Simulation summary

- NbWMo2 (space group Pm, #6): PET-OMAD-S (machine-learned potential) lowest zone-center optical phonon frequency (negative if imaginary) 142.3 cm⁻¹
- cubic RbBH4 (space group F-43m, #216): r2SCAN+rVV10 calculated band gap 6.33 eV
- Pa3Ni6Ga5 (space group Immm): r2SCAN E_compound − E_competing phases 61 meV per atom, D(E_F) 0.60 per eV per atom
- Li7NiMo2O10 (space group P-1, #2): r2SCAN V/N 8.8 Å³/atom
- Ag, biaxial ε_∥ = +0.75%, (001) plane: LDA V/N 16.2 Å³/atom [experiment: unstrained Ag (Fm-3m): volume 17.05 Å³/atom (293 K, diffraction)]
- AlB2-type ZrB2 (space group P6/mmm): PBEsol elastic constant C33 454.7 GPa, elastic constant C44 265.6 GPa, direction-averaged ω_p 4.417 eV, ω_p (basal plane) 4.495 eV, Drude plasma frequency for light polarized along c 4.258 eV, orientationally averaged ρλ figure of merit 23.11 10⁻¹⁶ Ω m² [experiment: C33 436.1 GPa (single crystal, 300 K), C44 248 GPa (hexagonal)]
- Al5InGa2P2As6 (space group Pm, #6): RPBE+D3 (remark: doubtful: it includes the strain energy of another functional's geometry) energy relative to the composition-weighted average of In3GaPAs3 and Al3GaPAs3 in their Pm forms 3.214 meV per atom
- TlBI4 (space group I-4, #82): HSE06 calculated band gap 3.43 eV